Task: estimate the r²SCAN result for a (11$\bar{2}$0)-oriented surface of hexagonal HfNiAl intermetallic (space group P$\bar{6}$2m, #189) (spin-restricted).
Answer: E$_{surf}$ 2.2 J/m2

Task: estimate the r²SCAN result for trigonal HfTi$_3$As$_4$ (hafnium titanium arsenide) (space group P3m1, #156).
Answer: modulus of rigidity (G) 77.8 GPa, modulus of elasticity in tension 194 GPa, Poisson ratio (ν) 0.25, density ρ 7.20 g/cm³, bulk modulus of elasticity 127 GPa and elastic anisotropy index Aᵁ 0.68

Q: What does DFT-LDA give for orthorhombic MgSiN2 (space group Pna21)?
A: The modulus of rigidity (G) is 108 GPa and the modulus of elasticity in tension is 272 GPa.
When it is measured, the shear modulus is 113 GPa (powder) and the Young's modulus is 281 GPa (ceramic).

Q: What does HSE06 with spin-orbit coupling where it matters, at 300 K give for orthorhombic BaAu$_2$SiSe$_4$ (space group I222, #23)?
A: The m*$_{DOS}$,e (HSE06) is 0.28 m_e.

Q: What does HSE give for rhombohedral Y$_3$Mn$_2$Sb$_3$O$_{14}$ (space group R$\bar{3}$m, #166)?
A: The optical dielectric constant is 3.85, the optical index n is 1.96, the Δn is 0.004, the below-gap reflectance is 0.105 and the α$_e$ is 31.7 Å³ per formula unit.

Task: estimate the r2SCAN+U shifted to the HSE06 gap result for triclinic Li$_2$CeMoF$_8$ (lithium cerium molybdenum fluoride) (space group P$\bar{1}$, #2).
Answer: static refractive index n(0) 1.51, optical dielectric constant 2.27, real part of the complex refractive index at 589 nm 1.52, zero-frequency electronic birefringence Δn(0) 0.043, Δn(589 nm) 0.045 and Abbe's number 88

Task: estimate the r²SCAN result for Ca2PtAs2 (space group C2/m).
Answer: ħω_p 2.25 eV, v$_F$,rms 3.65 ×10⁵ m/s, ρλ 41.7 ×10⁻¹⁶ Ω m², minimum plasma frequency 1.68 eV, highest plasma frequency ω$_p$ in any direction 2.87 eV and product of bulk resistivity and mean free path (ρ$_{0λ}$) along the optimal axis 34.9 ×10⁻¹⁶ Ω m²

Task: estimate the GGA-PBEsol result for CsKCd2Cl4Br2 (space group I4/mmm).
Answer: cell volume per atom 29 A^3/atom

Q: What does r²SCAN give for the (100) surface of Mg8ZnGa2 (space group C2/m) (ending in Mg over Ga, Mg and Mg)?
A: The E$_{surf}$ is 0.8 J/m2.

Task: estimate the PET-MAD-S 1.6 (machine-learned potential) result for TaNi5 (space group F-43m) (-1.2% uniaxial strain along [111]).
Answer: softest optical mode frequency at q = 0 (negative if unstable) 99.76 cm⁻¹

Q: What does PBEsol + spin-orbit coupling give for D022 hafnium trialuminide (space group I4/mmm, #139)?
A: The TCR at 300 K is 0.39 % per K, the electrical resistivity at 77 K is 1.1 uOhm cm, the 300 K resistivity of a 8 nm line along the most conductive of the three axes is 29 uOhm cm, the current-weighted MFP at 300 K is 16 nm, the τ$_{Drude}$ (300 K) is 21 fs and the electronic thermal conductivity LσT at 300 K (Wiedemann–Franz) is 73 W/(m·K).

Task: estimate the r²SCAN result for monoclinic RbSrRhO$_3$ (rubidium strontium rhodium oxide) (space group C2/m, #12).
Answer: total magnetic moment per atom 0.0 Bohr magnetons per atom

Task: estimate the r²SCAN result for trigonal Al$_2$AmSi$_2$O$_8$ (space group P$\bar{3}$c1, #165).
Answer: electron mass m* in the basal (ab) plane 0.44 m_e and c-axis electron effective mass 0.48 m_e

Task: estimate the r²SCAN result for cubic Sc$_2$CuPd intermetallic (space group Fm$\bar{3}$m, #225).
Answer: density ρ 6.176 g/cm³, average nearest-neighbor distance 2.831 Å, lattice parameter along the a axis 6.538 Å and Cu-site bond length averaged over the 8 nearest neighbours 2.831 Å

Task: estimate the HSE result for AlBNP (space group Pmc21) (remark: doubtful: it includes the strain energy of another functional's geometry).
Answer: E$_f$ -0.6 eV/atom

Q: What does r²SCAN give for Pt2GeSi (space group P21/m)?
A: The Im ε$_{inter}$ at ħω = 0.5 eV is 47, the Im ε$_{inter}$ at ħω = 0.75 eV is 22, the Im ε$_{inter}$ at ħω = 1 eV is 18, the Im ε$_{inter}$ at ħω = 1.25 eV is 15, the Im ε$_{inter}$ at ħω = 1.5 eV is 13 and the Im ε$_{inter}$ at ħω = 2 eV is 15.

Q: What does r2SCAN+rVV10 give for BaTm2Te4 (space group Pnma)?
A: The bulk modulus is 46 GPa.

Q: What does r2SCAN shifted to the HSE06 gap give for rhombohedral Sr$_4$Ce$_3$NpN$_8$ (strontium cerium neptunium nitride) (space group R$\bar{3}$m, #166)?
A: The computed absorption edge offset above E$_g$ is 0.04 eV, the E$_{onset}$ (direct absorption, α = 10/μm) is 1.31 eV, the α at 589 nm (direct transitions only) is 3.6 per μm and the photovoltaic efficiency limit of a 0.5 μm film from direct optical transitions is 32.0 %.

Q: What does r2SCAN+rVV10 give for rhombohedral Ac$_2$IrBr (actinium iridium bromide) (space group R$\bar{3}$m, #166)?
A: The bromine 4p occupation number per atom is 5.3 and the occupied Br 4p band center relative to the Fermi level is -5.64 eV.

Task: estimate the PET-OMat-S+D3(BJ) (machine-learned potential) result for an isolated sheet of orthorhombic Ga$_2$SeS (space group Imm2, #44) (2 monolayers).
Answer: cleaving energy 0.3 J/m2

Task: estimate the HSE06 + spin-orbit coupling result for holes in HfZr2Se6 (space group P-3m1).
Answer: thermoelectric power (TEP) at 600 K with doping of 1e+18 per cubic centimetre 573 uV/K, thermoelectric power (TEP) at 600 K with doping of 1e+19 per cubic centimetre 378 uV/K and thermoelectric power (TEP) at 600 K with doping of 1e+20 per cubic centimetre 193 uV/K

Task: estimate the r²SCAN result for La2V2N5 (space group C2/m).
Answer: V NQCC (absolute value) 4.33 MHz and highest V NQR frequency 0.905 MHz

Task: estimate the r²SCAN result for cubic GaTaF$_6$ (gallium tantalum fluoride) (space group Fm$\bar{3}$m, #225) (remark: has imaginary modes; without LO-TO splitting).
Answer: maximum zone-center phonon frequency (no LO-TO splitting) 687 cm⁻¹

Task: estimate the GGA-PBEsol result for a (100)-oriented surface of orthorhombic RuBe$_4$ intermetallic (space group Cmcm, #63).
Answer: WF 5.1 eV